{"compound": "ordered GaSe₀.₅S₀.₅", "space_group": "R3m", "system": "+1% axial strain along [11̄00] at fixed cross-section", "method": "SevenNet-l3i5+D3(BJ) (machine-learned potential)", "remark": "without LO-TO splitting", "highest optical phonon frequency at Γ [cm⁻¹]": 311, "expt.": "unstrained GaSe0.5S0.5 (alloy, layered hexagonal, P63/mmc): highest zone-centre phonon = 340 cm⁻¹ (Raman spectroscopy)"}
{"compound": "MoPt14Zn", "space_group": "P4/mmm", "method": "r²SCAN", "DOS at the Fermi level (SOC included) [per eV per atom]": 1.01}
{"compound": "KHg(CN)₂I", "space_group": "Cmcm", "method": "r2SCAN+rVV10", "C–N nearest-neighbor distance [Å]": 1.16, "Hg–C nearest-neighbor distance [Å]": 2.04, "K–N nearest-neighbor distance [Å]": 2.92, "Hg–I nearest-neighbor distance [Å]": 3.35}
{"compound": "ordered Hf₀.₅Ti₀.₅S₃", "space_group": "Pm", "system": "n-type carriers", "method": "HSE06 + spin-orbit coupling", "Seebeck coefficient S at T = 300 K and doping concentration 1e+18 cm⁻³ [μV K⁻¹]": -538, "Seebeck coefficient S at T = 300 K and doping concentration 1e+19 cm⁻³ [μV K⁻¹]": -341, "Seebeck coefficient S at T = 300 K and doping concentration 1e+20 cm⁻³ [μV K⁻¹]": -156, "Seebeck coefficient S at T = 300 K and doping concentration 1e+21 cm⁻³ [μV K⁻¹]": -35}
{"compound": "Mg₃SiO₄F₂ norbergite", "method": "r²SCAN", "hydrostatic pressure coefficient of the energy gap [meV/GPa]": 61.9, "calculated ∂Eg/∂(ln V) [eV]": -7.53, "calculated slope of the minimum direct gap vs. ln(V/V0) [eV]": -7.53, "bulk modulus of elasticity [GPa]": 122}
{"compound": "Zr₄InSnN₂", "space_group": "P6̄m2", "method": "r²SCAN", "number of electrons in occupied 4d states per Zr atom": 2.8, "normalized first moment of the occupied Zr 4d projected density of states about EF [eV]": -2.90, "number of electrons in occupied 5s states per In atom": 1.1, "normalized first moment of the occupied In 5s projected density of states about EF [eV]": -5.69, "number of electrons in occupied 5p states per In atom": 2.2, "normalized first moment of the occupied In 5p projected density of states about EF [eV]": -2.74}
{"compound": "Ba5Mg4Ga", "space_group": "P4/mmm", "method": "r²SCAN", "enthalpy of formation [eV per atom]": -0.11}
{"compound": "beta-cadmium orthotellurate", "method": "r²SCAN", "shear modulus μ [GPa]": 42.3, "modulus of elasticity [GPa]": 114, "Poisson ratio": 0.35, "crystal density [g/cc]": 6.88, "bulk modulus of elasticity [GPa]": 126, "universal elastic anisotropy (AU)": 0.34}
{"compound": "Mg₂VO₄", "space_group": "I4₁/amd", "method": "r2SCAN+U", "incompressibility [GPa]": 169}
{"compound": "Ca₂RhIrSi₂", "space_group": "Ibam", "method": "r²SCAN", "Ca-site Vzz [×10²¹ V/m²]": -0.99, "electric field gradient asymmetry η at the calcium nucleus": 0.00, "modulus of the calcium nuclear quadrupole coupling e²Qq/h [MHz]": 0.972, "highest-frequency Ca NQR line [MHz]": 0.208}
{"compound": "SrLaAgTe₃", "space_group": "C2/m", "method": "r2SCAN+rVV10", "electron effective mass mn* (density of states) [m0]": 0.44, "effective density of states in the conduction band at 300 K [per cm³]": 7.4e+18, "energy difference between the first and second conduction bands [eV]": 0.51, "effective mass of holes [m0]": 0.52, "density of states effective mass of holes [m0]": 0.90, "300 K effective density of valence-band states NV [per cm³]": 2.2e+19}
{"compound": "SrCa3Se4", "space_group": "Cmmm", "method": "r2SCAN+rVV10", "Pugh's ratio B/G": 1.47, "longitudinal sound velocity [km/s]": 4.95, "shear sound velocity [km/s]": 2.95, "average sound velocity [km/s]": 3.27, "θD [K]": 325, "lower limit of lattice thermal conductivity [W/(m·K)]": 0.67}
{"compound": "RaAm(CO₃)₂F", "space_group": "R3̄m", "method": "r²SCAN", "number of electrons in occupied 2p states per O atom": 4.7, "DOS-weighted average of E − E_VBM over occupied O 2p states [eV]": -4.56, "number of electrons in occupied 2p states per F atom": 5.7, "DOS-weighted average of E − E_VBM over occupied F 2p states [eV]": -4.02}
{"compound": "ordered Mg₀.₂₅Zn₀.₇₅S₀.₂₅Te₀.₇₅", "space_group": "Pm", "system": "Se(Te) (next to 2 Mg and 2 Zn), 1/12 substitution", "method": "HSE06", "calculated maximum gap around the Fermi energy [eV]": 1.578, "calculated HOMO-LUMO gap [eV]": 1.578}
{"compound": "Sr5C2Te", "space_group": "Cm", "method": "r²SCAN", "crystal density [g/cc]": 3.14, "energy above the convex hull of competing phases [meV per atom]": 151, "cohesive energy [eV per atom]": 3.74, "DOS at the Fermi level [per eV per atom]": 0.59}
{"compound": "ordered Na₀.₅Li₀.₅BNH₅", "space_group": "P1̄", "system": "S(N), Wyckoff site 2i, x = 0.11, y = 0.76, z = 0.14", "method": "r2SCAN with HSE06 band edges", "charge-state transition level (-1/+1) referenced to the VBM [eV]": 3.81, "charge-state transition level (-1/+1) under the CBM [eV]": 1.75}
{"compound": "SrNiCuAl₅", "space_group": "Imm2", "method": "r²SCAN", "elastic tensor component C11 [GPa]": 170, "elastic tensor component C12 [GPa]": 54.0, "elastic tensor component C13 [GPa]": 30.8, "elastic tensor component C22 [GPa]": 173, "elastic tensor component C23 [GPa]": 47.2, "elastic tensor component C33 [GPa]": 150}
{"compound": "Ca₄MnTa₃N₈", "space_group": "R3̄m", "method": "r²SCAN", "modulus of the tantalum nuclear quadrupole coupling e²Qq/h [MHz]": 1036, "highest-frequency Ta NQR line [MHz]": 222}
{"compound": "AgSbGa2S5", "system": "sheet, +1% biaxial strain in its plane", "method": "PBEsol+D3(BJ)", "strain energy [meV per atom]": 1.138, "avg. in-plane σ2D (tension > 0) [N/m]": 1.477}
{"compound": "AgIrS2", "space_group": "R-3m", "method": "HSE06", "calculated smallest direct band-gap energy Eg,dir [eV]": 2.14, "calculated band-gap energy (incl. SOC) [eV]": 1.85, "calculated smallest direct gap including spin–orbit coupling (SOC) [eV]": 2.13}
{"compound": "PtAuSn₄", "space_group": "P4/mmm", "method": "r²SCAN", "shear modulus μ [GPa]": 11.6, "modulus of elasticity [GPa]": 33.2, "Poisson ratio": 0.44, "crystal density [g/cc]": 9.99, "bulk modulus of elasticity [GPa]": 86.7, "universal elastic anisotropy (AU)": 2.1}
{"compound": "Ru₂TaGe", "space_group": "I4/mmm", "method": "r²SCAN", "400–700 nm absorption cross section per volume of a sphere in water in the small-particle limit [μm²/μm³]": 5.3, "700–1350 nm absorption cross section per volume of a sphere in water in the small-particle limit [μm²/μm³]": 3.6}
{"compound": "Cr₃B₂", "space_group": "P4/mbm", "method": "r²SCAN", "average net Bader charge per Cr atom [e]": 0.67, "average net Bader charge per B atom [e]": -1.00}
{"compound": "film of YSb(100) (Fm3̄m) on SrS(100) (Fm3̄m)", "method": "r2SCAN+rVV10", "remark": "this method failed a lab check: work of separation", "work of separation [J/m2]": 1.13}